PBEsol+DMFT at 600 K, paramagnetic run on Na2MnTcO4 [P2/m], double counting: following, kelvin: 600 finished: gap of the paramagnet by DMFT = 1.6 eV, paramagnet's largest lasting local moment along one axis by DMFT = 4.8 μB, largest instantaneous local moment along one axis by DMFT = 4.83 μB
PBEsol+DMFT at 600 K, paramagnetic run on tetragonal BaMn2P2 [I4/mmm], double counting: following, kelvin: 600 finished: gap of the paramagnet by DMFT = 0.0 eV, paramagnet's largest lasting local moment along one axis by DMFT = 4.4 μB, largest instantaneous local moment along one axis by DMFT = 4.43 μB
PBEsol+DMFT at 600 K, paramagnetic run on tetragonal Li2CoSiO4 (lithium cobalt silicate) [I-42m], double counting: following, kelvin: 600 finished: gap of the paramagnet by DMFT = 5.5 eV, paramagnet's largest lasting local moment along one axis by DMFT = 2.9 μB, largest instantaneous local moment along one axis by DMFT = 2.89 μB
PBEsol+DMFT at 600 K, paramagnetic run on monoclinic Li2MnVO4 [P2/m], double counting: following, kelvin: 600 finished: gap of the paramagnet by DMFT = 0.8 eV, paramagnet's largest lasting local moment along one axis by DMFT = 4.8 μB, largest instantaneous local moment along one axis by DMFT = 4.78 μB
PBEsol+DMFT at 600 K, paramagnetic run on cubic CoO2 (cobalt dioxide) [Pa-3], double counting: following, kelvin: 600 finished: gap of the paramagnet by DMFT = 4.1 eV, paramagnet's largest lasting local moment along one axis by DMFT = 2.9 μB, largest instantaneous local moment along one axis by DMFT = 2.90 μB
PBEsol+DMFT at 600 K, paramagnetic run on perovskite yttrium chromite, double counting: following, kelvin: 600 finished: gap of the paramagnet by DMFT = 2.6 eV, paramagnet's largest lasting local moment along one axis by DMFT = 2.9 μB, largest instantaneous local moment along one axis by DMFT = 3.03 μB
PBEsol+DMFT at 600 K, paramagnetic run on MnGeO3 [P21/c], double counting: following, kelvin: 600 finished: gap of the paramagnet by DMFT = 3.1 eV, paramagnet's largest lasting local moment along one axis by DMFT = 4.8 μB, largest instantaneous local moment along one axis by DMFT = 4.85 μB
PBEsol+DMFT at 600 K, paramagnetic run on monoclinic Sr3Cr2O8 [C2], double counting: following, kelvin: 600 finished: gap of the paramagnet by DMFT = 0.0 eV, mass enhancement by DMFT = 2.2, electronic heat capacity coefficient γ by DMFT, per formula unit = 80.8 mJ/(mol K²), paramagnet's largest lasting local moment along one axis by DMFT = 0.9 μB, largest instantaneous local moment along one axis by DMFT = 1.79 μB
PBEsol+DMFT at 600 K, paramagnetic run on α-cobalt iodide, double counting: following, kelvin: 600 finished: gap of the paramagnet by DMFT = 3.2 eV, paramagnet's largest lasting local moment along one axis by DMFT = 2.9 μB, largest instantaneous local moment along one axis by DMFT = 2.94 μB
PBEsol+DMFT at 600 K, paramagnetic run on KTb2NiO5 [Pnma], double counting: following, kelvin: 600 (remark: 4f levels left out; 4f moments left out) finished: gap of the paramagnet by DMFT = 0.5 eV, paramagnet's largest lasting local moment along one axis by DMFT = 1.0 μB, largest instantaneous local moment along one axis by DMFT = 1.34 μB
PBEsol+DMFT at 600 K, paramagnetic run on rhombohedral Mn3InO5 [R3m], double counting: following, kelvin: 600 finished: gap of the paramagnet by DMFT = 0.9 eV, paramagnet's largest lasting local moment along one axis by DMFT = 4.8 μB, largest instantaneous local moment along one axis by DMFT = 4.84 μB
PBEsol+DMFT at 600 K, paramagnetic run on monoclinic AgMnO2 [C2/m], double counting: following, kelvin: 600 finished: gap of the paramagnet by DMFT = 1.6 eV, paramagnet's largest lasting local moment along one axis by DMFT = 3.9 μB, largest instantaneous local moment along one axis by DMFT = 3.98 μB [observed: AgMnO2 (C2/m): band gap 1.43 eV (powder, indirect optical transition)]
PBEsol+DMFT at 600 K, paramagnetic run on BaY2NiO5 [Immm], double counting: following, kelvin: 600 finished: gap of the paramagnet by DMFT = 2.7 eV, paramagnet's largest lasting local moment along one axis by DMFT = 1.9 μB, largest instantaneous local moment along one axis by DMFT = 1.90 μB [observed: BaY2NiO5 (Immm): band gap 2.3 eV (photoemission and inverse photoemission)]
PBEsol+DMFT at 600 K, paramagnetic run on distorted infinite-layer CaFeO2, double counting: following, kelvin: 600 finished: gap of the paramagnet by DMFT = 2.2 eV, paramagnet's largest lasting local moment along one axis by DMFT = 3.8 μB, largest instantaneous local moment along one axis by DMFT = 3.84 μB
PBEsol+DMFT at 600 K, paramagnetic run on LaBiMn2O6 [Cc], double counting: following, kelvin: 600 finished: gap of the paramagnet by DMFT = 0.2 eV, paramagnet's largest lasting local moment along one axis by DMFT = 3.9 μB, largest instantaneous local moment along one axis by DMFT = 4.01 μB
PBEsol+DMFT at 600 K, paramagnetic run on BeMnCl4 [I-4], double counting: following, kelvin: 600 finished: gap of the paramagnet by DMFT = 5.9 eV, paramagnet's largest lasting local moment along one axis by DMFT = 4.9 μB, largest instantaneous local moment along one axis by DMFT = 4.87 μB